Calculated properties

Y2FeSn2 in C2/m, No. 12 by r2SCAN meta-GGA => volume per atom 24.2 Å^3/atom
CeCoGe3 in I4mm, No. 107, +1% uniaxial strain parallel to [100] by r2SCAN meta-GGA => volume per atom 17.9 Å^3/atom; vs measured: unstrained CeCoGe3 (I4mm): volume = 18.34 Å³/atom (diffraction)
Pt6SnTe2 in I4mm, No. 107 by r2SCAN meta-GGA => volume per atom 19.1 Å^3/atom
Li2NdZn4 in I4/mmm, No. 139 by r2SCAN+rVV10 => volume per atom 17.1 Å^3/atom
RaZnPH in P3m1, No. 156 by r2SCAN meta-GGA => volume per atom 20.8 Å^3/atom
CaZnSn in Pnma, No. 62 by r2SCAN meta-GGA => volume per atom 23.8 Å^3/atom; vs measured: CaZnSn (P63mc): volume = 23.86 Å³/atom (diffraction)
LuCuSb2 in P4/nmm, No. 129 by r2SCAN meta-GGA => volume per atom 22.0 Å^3/atom
ZnBe2Te3 in Cc by r2SCAN meta-GGA => volume per atom 24.5 Å^3/atom
InAl4BN6 in Cm, No. 8 by r2SCAN meta-GGA => volume per atom 10.5 Å^3/atom
In2GeTe in I-42d by r2SCAN meta-GGA => volume per atom 32.8 Å^3/atom
Ni3ZnC in Pm-3m, -0.8% biaxial strain in the (001) plane by r2SCAN-L => volume per atom 10.5 Å^3/atom
SrCaMgAs2 in Cmc21, No. 36 by r2SCAN+rVV10 => volume per atom 26.3 Å^3/atom
Li2MgIn in Fm-3m, No. 225 by r2SCAN meta-GGA => volume per atom 18.6 Å^3/atom
Sc4Pt3Al16 in P4/mmm, No. 123 by r2SCAN meta-GGA => volume per atom 17.3 Å^3/atom
BiAsSe in C2/m, No. 12, at a pressure of 1 GPa by HSE06+D3(BJ) => volume per atom 25.4 Å^3/atom
CsHTe in P21/m, No. 11, at a pressure of 0.5 GPa by GGA-PBEsol => volume per atom 33.4 Å^3/atom